Experimental results

Nd2O3 (A-type (hexagonal La2O3 type), P-3m1, Z = 1) by measurement -> volume of the conventional unit cell 76.75 Å³
Rb14ZnGe16 (Pmn21, 62 atoms per cell, 150 K, diffraction) by measurement -> volume of the conventional unit cell 2174 Å³
K2SnCl6 (K2PtCl6 type (J1_1), Fm-3m, Z = 4) by measurement -> volume of the conventional unit cell 997 Å³
Na2MgPb (P63/mmc, 8 atoms per cell, 293 K, diffraction) by measurement -> volume of the conventional unit cell 230 Å³
CuS (covellite, P63/mmc, 12 atoms per cell) by measurement -> volume of the conventional unit cell 198.3 Å³
LaFeO3 (Pnma, 20 atoms per cell, powder XRD) by measurement -> volume of the conventional unit cell 242.6 Å³
CdTiO3 (ilmenite, R-3, hexagonal axes, Z = 6, powder) by measurement -> volume of the conventional unit cell 351.6 Å³
K2O (anti-fluorite, Fm-3m, Z = 4, 298 K) by measurement -> volume of the conventional unit cell 266.6 Å³
SrPdPb (Pnma, Z = 4, Guinier powder X-ray diffraction) by measurement -> volume of the conventional unit cell 305.6 Å³
Mg3Pd (P63cm, Z = 6, 293 K, diffraction) by measurement -> volume of the conventional unit cell 465.3 Å³
PtO (B17 type, P42/mmc, Z = 2) by measurement -> volume of the conventional unit cell 49.26 Å³
Na5SiAs3 (P21/c, 36 atoms per cell, diffraction) by measurement -> volume of the conventional unit cell 829 Å³